Simulation summary

[r²SCAN+U] K4CeAc3O8 (No. 166): magnetisation μ0M = 0.037 T
[DFT-HSE06] In4AsP3 (P-43m), As 3d5/2 core level: BE relative to the VBM = 39.61 eV
[AM05] Sr2HgSn (No. 123) (remark: doubtful: it includes the strain energy of another functional's geometry): ΔHf = -0.61 eV/atom
[DFT-HSE06] 1T-VS2 (No. 164): calculated electronic band gap = 0.40 eV
[r²SCAN+D4] Ca3SiO5 (No. 215): static dielectric constant κ = 10.0
[DFT-HSE06] Ti2MoCu (No. 225) (remark: doubtful: it includes the strain energy of another functional's geometry): ΔHf = -0.05 eV/atom
[r²SCAN+D3(BJ)] C14H24Si2 (C2/m) (remark: doubtful: the cell isn't fully relaxed): electron effective mass = 2.70 m_0
[DFT-r2SCAN] Y2Ga2Al3 (No. 12): bulk modulus B = 82 GPa
[DFT-r2SCAN] Sc3S4 (No. 12): spectral extent of optical hyperbolicity = 0.02 eV, interband ε2 averaged over 800–2500 nm = 3.5
[r²SCAN+rVV10] NiGeSe3 (No. 12): shear modulus G = 15.5 GPa, E = 39.2 GPa, Poisson's coefficient ν = 0.27, ρ_calc = 5.26 g/cm3, bulk modulus of elasticity = 21.8 GPa, elastic anisotropy (universal index) = 4.7
[r²SCAN+rVV10] TbTmGeI2 (No. 156) (remark: 4f levels left out): calculated minimum direct band gap = 0.70 eV, bandgap calculated with spin–orbit coupling (SOC) = 0.17 eV, calculated lowest direct energy gap with spin–orbit effects = 0.68 eV
[DFT-r2SCAN] Mg6Ga2Al (No. 12): average Mg Bader charge = 1.07 e, average Ga Bader charge = -2.50 e, average Al Bader charge = -1.44 e
[DFT-r2SCAN] AgGe13Si17P (No. 6): ρ_calc = 3.82 g/cm3
[DFT-r2SCAN] NaMgAsO4 (Pnma): energy above the ground-state hull = 0.0 meV/atom, energy of cohesion = 4.56 eV/atom, ρ_calc = 3.70 g/cm3
[DFT-r2SCAN] CaRh2Sb2 (No. 12), 121Sb Mössbauer spectroscopy: Sb IS vs. InSb = 1.01 mm/s, Sb quadrupole interaction eQV_zz = -10.39 mm/s, Sb-site Vzz = 23.7 ×10²¹ V/m², ηQ(Sb) = 0.15
[DFT-r2SCAN] Ac2InCrS6 (No. 14): absolute value of eQV_zz/h at the chromium nucleus = 8.13 MHz, highest ν_NQR(Cr) = 4.08 MHz, Ac-site Vzz = -12.9 ×10²¹ V/m², ηQ(Ac) = 0.43
[DFT-r2SCAN] Al5N4 (No. 156): ΔHf = -1.42 eV/atom
[DFT-PBEsol] Mg4FeRh5 (P4/mmm): lowest zone-centre optic mode frequency (negative when imaginary) = 70.34 cm-1
[DFT-r2SCAN] BaGaSiH (No. 156): atomic volume = 20.8 A^3/atom [lab value: volume 21.11 Å³/atom (diffraction)]
[DFT-r2SCAN] Sc2RuSn (No. 123): ħω_p = 3.90 eV, root mean square (RMS) electron velocity on the Fermi surface = 6.36 ×10⁵ m/s, figure of merit ρ0λ = 22.3 ×10⁻¹⁶ Ω m², minimum unscreened plasma frequency = 3.76 eV, maximum plasma frequency = 4.15 eV, ρ × λ (best axis) = 18.2 ×10⁻¹⁶ Ω m²
[DFT-PBEsol] Ag4TiTe4 (No. 121): atomic volume = 27.8 A^3/atom
[r²SCAN+rVV10 shifted to the HSE06 gap] CrAsS3 (No. 62): calculated absorption onset relative to the band gap = 0.21 eV, direct absorption onset at α = 10 μm⁻¹ = 2.55 eV, direct contribution to the absorption coefficient at 589 nm = 3.2 per μm, limiting efficiency of a 0.5-micrometre-thick solar cell based on the direct absorption spectrum = 22.4 %
[r²SCAN+rVV10] Ta6Nb(14-50) slab (No. 148): surface energy σ = 2.82 J/m2
[DFT (LDA)] Ag3Ge (No. 194): calculated electronic band gap = 0.00 eV
[DFT-r2SCAN] V8Tc (No. 148): shear modulus G = 49 GPa, E = 136 GPa
[r²SCAN+U] Ni2MnTi3(PO4)6 (No. 146), at 600 K: cubic anharmonic force as a percentage of the harmonic force at classical thermal displacements = 18, percent of heat-carrying phonon scattering due to four-phonon processes = 25, percent of lattice heat conduction due to interband phonon tunneling = 58
[r²SCAN+rVV10] FeWS2Se2 (No. 12), on the lattice of SnWS2Se2: avg. NN distance rNN = 2.458 Å, average distance from the Fe site to its 6 nearest neighbors = 2.583 Å
[DFT-HSE06] melt-quenched amorphous O0.4545Si0.3636N0.1818, H_N defect, mean over sites (remark: this method missed its lab check in oxides; a learned potential made the glass; HSE06 spreads holes too much in silica): ε_vert(+2→+1) − E_VBM = 3.89 eV, vertical trap depth below the conduction band edge for q = +2 → +1 = 1.53 eV, ε_vert(+1→0) − E_VBM = 4.10 eV, vertical trap depth below the conduction band edge for q = +1 → 0 = 1.26 eV
[DFT-r2SCAN] Ti6Sn2N (No. 225): volume-specific absorption cross-section σ_abs/V of a small sphere in H₂O (400–700 nm) = 17 μm²/μm³, volume-specific absorption cross-section σ_abs/V of a small sphere in H₂O (700–1350 nm) = 4.9 μm²/μm³
[RPBE] Y2CuSi3(111) slab (No. 69) (remark: on (111), next to Cu, Si and Y): RPBE energy of N2 fragments coadsorbed on neighboring sites = -0.16 eV
[DFT-r2SCAN] La2Cu15Al2 (No. 166): worst-axis resistivity scaling figure of merit ρ0 × λ = 16.4 ×10⁻¹⁶ Ω m²
[r²SCAN with spin–orbit coupling] CH4CsN3 (No. 62), mobile holes (h⁺): (PF/τ)_max (300 K) = 9.2 ×10¹⁰ W/(m K² s), (PF/τ)_max (600 K) = 16 ×10¹⁰ W/(m K² s), (PF/τ)_max (900 K) = 18 ×10¹⁰ W/(m K² s)